We ran r²SCAN+rVV10 on CsLaCl4 (Pnma) and found that its electric field gradient Vzz at Cs is -6.21 ×10²¹ V/m², its asymmetry parameter η of the Cs EFG tensor is 0.83, its magnitude of the Cs quadrupole coupling constant is 0.515 MHz, its highest Cs NQR frequency is 0.102 MHz, its electric field gradient Vzz at La is 3.63 ×10²¹ V/m² and its asymmetry parameter η of the La EFG tensor is 0.81.
We ran DFT (r2SCAN) on Co3RuIr4 (P4/mmm) and found that its free-carrier plasma frequency is 5.97 eV, its rms Fermi velocity ⟨v_F²⟩^(1/2) is 4.18 ×10⁵ m/s, its figure of merit ρ0λ is 6.54 ×10⁻¹⁶ Ω m², its smallest principal plasma frequency is 4.20 eV, its plasma frequency along the direction where it is highest is 6.68 eV and its ρλ along the most favorable axis is 5.16 ×10⁻¹⁶ Ω m².
When InGaZnO4(11-20) with a TiC(100) overlayer is calculated with r²SCAN+rVV10, the shortest distance across the interface is 2.00 Å and the interfacial dipole is -0.0657 eV.
When holes in monoclinic Bi4Ti3O12 is calculated with HSE06 with spin–orbit coupling, the Seebeck coefficient S at T = 300 K and doping concentration 1e+18 cm⁻³ is 697 μV/K, the Seebeck coefficient S at T = 300 K and doping concentration 1e+19 cm⁻³ is 499 μV/K, the Seebeck coefficient S at T = 300 K and doping concentration 1e+20 cm⁻³ is 301 μV/K and the Seebeck coefficient S at T = 300 K and doping concentration 1e+21 cm⁻³ is 114 μV/K.
We ran DFT (r2SCAN) on ZrGaSi (Cmcm) and found that its N(EF) is 0.41 per eV per atom.
When electrons in Sn3TeS8 (R-3m) is calculated with HSE06 with spin–orbit coupling, the Seebeck coefficient S at T = 900 K and doping concentration 1e+18 cm⁻³ is -476 μV/K, the Seebeck coefficient S at T = 900 K and doping concentration 1e+19 cm⁻³ is -392 μV/K, the Seebeck coefficient S at T = 900 K and doping concentration 1e+20 cm⁻³ is -205 μV/K and the Seebeck coefficient S at T = 900 K and doping concentration 1e+21 cm⁻³ is -77 μV/K.
When Rb2CaUS4 (P2/m) is calculated with r²SCAN+rVV10, the magnetization is 0.10 T.
When a random alloy of ZnGeAs1.25P0.75 (I-42d) is calculated with hybrid DFT (HSE06), the computed band gap is 1.5 eV.
We ran DFT (r2SCAN) on the (01-12) surface of LaFeN2 (P3121) (ending in N over N and FeN) and found that its sphere-integrated magnetic moment of the topmost iron atoms is 1.83 μB.
When InGa2Sb2As (Imm2) is calculated with DFT (LDA), the computed band gap is 0.0 eV.
We ran DFT (r2SCAN) on MnPt4 (C2/m) and found that its modulus of rigidity is 86.1 GPa, its elastic modulus (E) is 230 GPa, its Poisson's ratio (μ) is 0.34, its mass density is 18.4 g/cm^3, its bulk modulus is 233 GPa and its Ranganathan–Ostoja-Starzewski anisotropy index is 0.42.
When the (211) surface of YMn3Al4O12 (Im-3) (ending in O over MnAl (out of YMnAl2) and O, from the bulk band edges) is calculated with r²SCAN+U, the surface IP is 7.3 eV.
We ran HSE06+BSE on Cs2H2FCl3 (Fmm2) and found that its binding energy of the lowest zero-momentum exciton is 1.017 eV, its energy of the lowest optically active exciton is 5.130 eV and its RI at 589 nm (incl. excitons) is 1.685.
We ran DFT (r2SCAN) on Ba4SrIn (P4/mmm) and found that its Ba–In nearest-neighbor distance is 3.64 Å, its shortest Ba–Ba distance is 4.13 Å and its shortest Sr–Sr distance is 4.25 Å.
We ran r²SCAN+rVV10 on KAlF4(001) with a Mg(0001) overlayer (remark: this method failed a lab check: work of separation) and found that its work per unit area to separate the interface into two free surfaces is 0.11 J/m^2.
When L12 CrPt3 (Pm-3m) is calculated with PBEsol+DMFT, the long-time d-shell moment in the paramagnet (maximum over sites) is 3.347 μB and the maximum equal-time d-shell moment is 3.634 μB.
When NiPd3Au4 (I4/mmm) is calculated with DFT (r2SCAN), the Ni 3d PDOS at EF (states/eV/Ni atom) is 1.56, the Pd 4d PDOS at EF (states/eV/Pd atom) is 0.50 and the Au 5d PDOS at EF (states/eV/Au atom) is 0.14.
We ran r²SCAN+rVV10 on ordered CaSnTe1.5Se0.5 (P21/m) and found that its enthalpy of formation is -1.2 eV atom⁻¹.
When the point defect I_Se in ullmannite-type IrSbSe is calculated with r²SCAN with HSE06 band edges (remark: further charges may be stable), the transition level ε(1+/0) measured from the VBM is 1.87 eV and the transition level ε(1+/0) measured down from the CBM is 0.04 eV.
We ran MACE-MPA-0 (machine-learned potential) on GaAl4Sb5 (I-4m2) (remark: without LO-TO splitting) and found that its highest optical phonon frequency at Γ is 290 cm⁻¹.
We ran DFT (r2SCAN) on NbSiP (P4/nmm) (+3% shear strain between [001] and [110]) and found that its average nearest-neighbor distance is 2.551 Å, its d_min(P–first shell) is 2.617 Å and its longest P–X distance (X = first-shell neighbor) is 3.109 Å.
When CaPt4P2 (P42/mnm) is calculated with DFT (r2SCAN), the resistivity × MFP, worst axis is 21.3 ×10⁻¹⁶ Ω m².
When VMoO5 (P1) is calculated with r²SCAN+U+rVV10, the computed band gap is 1.1 eV. In the lab, VMoO5 (P4/n) shows a band gap of 1.6 eV (photoacoustic spectroscopy).
When the point defect Cl_S in TiSn3S4Te4 (C2/m) (1 in 12) is calculated with DFT (r2SCAN), the substitutional energy is -1.0 eV.
We ran DFT (r2SCAN) on LaIr3AuB (P6/mmm) and found that its La 5d PDOS at EF (states/eV/La atom) is 0.33, its La 4f PDOS at EF (states/eV/La atom) is 0.067, its Ir 5d PDOS at EF (states/eV/Ir atom) is 0.83, its Au 5d PDOS at EF (states/eV/Au atom) is 0.20 and its B 2p PDOS at EF (states/eV/B atom) is 0.24.
We ran DFT (r2SCAN) on CrCu7 (Fm-3m) and found that its Cr magnetic moment is 3.39 μB.
When LiSeAsS (Pm) is calculated with hybrid DFT (HSE06), the lowest optical phonon frequency at Γ (imaginary shown as negative) is 104.4 cm⁻¹.
When Ca7Mg2N6 (C2/m) is calculated with DFT (r2SCAN), the first-order pressure coefficient of the electronic gap is 37.5 meV/GPa, the computed volumetric deformation potential of the energy gap is -2.99 eV, the computed volume deformation potential of the minimum direct band gap is -2.68 eV and the bulk modulus is 79.7 GPa.
We ran hybrid DFT (HSE06) on the point defect Mg_In in ordered In0.125Al0.875N (Cm) (remark: further charges may be stable) and found that its emission linewidth at 300 K for electron capture by the 0 charge state is 0.54 eV.
When YScAsSe (R3m) is calculated with DFT (r2SCAN), the imaginary dielectric function ε2 (interband only) at 0.5 eV is 0.00, the imaginary dielectric function ε2 (interband only) at 0.75 eV is 0.72, the imaginary dielectric function ε2 (interband only) at 1 eV is 5.5, the imaginary dielectric function ε2 (interband only) at 1.25 eV is 15, the imaginary dielectric function ε2 (interband only) at 1.5 eV is 10 and the imaginary dielectric function ε2 (interband only) at 2 eV is 4.9.
When Te vacancy in Cu2CdGeTeSe3 (Cm) (in the growth that favours it most) is calculated with r²SCAN+rVV10 with HSE06 band edges (remark: further charges may be stable), the formation energy in the 0 charge state with the Fermi level at the valence band maximum is 1.65 eV.
We ran r²SCAN with HSE06 band edges on TaC/InP(001) (remark: this method failed a lab check: a barrier's change between two contacts on one III–V crystal; this method failed a lab check: a barrier's change between two nitrides or other such compounds on Si or Ge) and found that its n-type Schottky barrier height is 0.42 eV and its p-type Schottky barrier height is 0.91 eV.